Q: What does r2SCAN give for beta-FeP4?
A: The compression modulus is 147 GPa.

Q: What does r2SCAN give for Fe6CN2 (C2/m)?
A: The compression modulus is 162 GPa.

Q: What does r2SCAN give for CaSb2ZrO6 (R3) (remark: doubtful)?
A: The compression modulus is 64 GPa.

Task: estimate the r2SCAN result for Y4Ni3Pt (Pmm2).
Answer: compression modulus 85 GPa

Task: estimate the r2SCAN result for Nb4ZnGeC2 (P-6m2).
Answer: compression modulus 180 GPa

Q: What does r²SCAN+rVV10 give for BaSeS3 (P21/m)?
A: The compression modulus is 28 GPa.

Task: estimate the PBEsol result for ordered ScIr2Sn0.5Ge0.5 (P4/nmm) (2 + 2 superlattice).
Answer: compression modulus 210 GPa

Q: What does r²SCAN+rVV10 give for CaLa2As2 (P4/mbm)?
A: The compression modulus is 62 GPa.

Q: What does r2SCAN give for Ca(N3)2 (Fddd)?
A: The compression modulus is 52 GPa.
Measurements on it find a bulk modulus of 31 GPa.

Q: What does r2SCAN give for Ca16Zr6TiSn9N32 (C2/m)?
A: The compression modulus is 165 GPa.

Q: What does r2SCAN give for Ce6Mg23P (Fm-3m)?
A: The compression modulus is 40 GPa.

Q: What does r2SCAN give for Ca2IrCuGa (Imm2)?
A: The compression modulus is 74 GPa.

Task: estimate the MACE-MPA-0 (machine-learned potential) result for Li3Ag3In2Al4Se12 (I-4).
Answer: compression modulus 39 GPa

Q: What does r2SCAN give for KTlF4 (P31)?
A: The compression modulus is 55 GPa.

Task: estimate the r2SCAN result for PtBe12 (I4/mmm).
Answer: compression modulus 138 GPa

Task: estimate the r²SCAN+U result for ZnFeVO4 (Imma).
Answer: compression modulus 186 GPa

Q: What does PBEsol give for ZrPd2Zn (I4/mmm)?
A: The compression modulus is 165 GPa.

Q: What does r2SCAN give for Y3HfFe8 (R3m)?
A: The compression modulus is 113 GPa.

Task: estimate the vdW-DF-cx result for Mn3Sn (P63/mmc).
Answer: compression modulus 131 GPa
Experimentally, it has a bulk modulus of 64.5 GPa (hexagonal kagome, antiferromagnetic, single crystal, 300 K, resonant ultrasound spectroscopy).

Q: What does PBEsol give for MgZrNi4 (F-43m)?
A: The compression modulus is 169 GPa.

Q: What does PBEsol give for Ta7Co (Pm-3)?
A: The compression modulus is 215 GPa.

Q: What does r2SCAN give for Hf2Zr3Zn3 (Immm)?
A: The compression modulus is 109 GPa.

Q: What does r2SCAN give for buetschliite (K2Ca(CO3)2)?
A: The compression modulus is 53 GPa.
In experiments on it, the bulk modulus is 46.9 GPa (single crystal, 295 K, single-crystal and powder synchrotron XRD in a diamond anvil cell).

Q: What does r2SCAN give for Ti2Ni4Zn3 (C2/m)?
A: The compression modulus is 166 GPa.

Task: estimate the PBEsol result for VMoTaO6 (P-421m).
Answer: compression modulus 261 GPa

Q: What does r²SCAN+U give for Tl3VO5 (P4/nmm)?
A: The compression modulus is 65 GPa.

Task: estimate the r2SCAN result for Ti5Cu (Cmmm).
Answer: compression modulus 115 GPa

Q: What does PBEsol give for SrTa2Si2C (P4/mmm)?
A: The compression modulus is 145 GPa.

Task: estimate the r²SCAN+U result for Ca2FeMo3O12 (I41/a).
Answer: compression modulus 93 GPa

Q: What does r2SCAN give for K2NiF4-type Ca2GeO4 (I4/mmm)?
A: The compression modulus is 155 GPa.

Q: What does r2SCAN give for CuMn4InSe8 (F-43m)?
A: The compression modulus is 67 GPa.

Task: estimate the r2SCAN result for UPdSn (P63/mmc).
Answer: compression modulus 111 GPa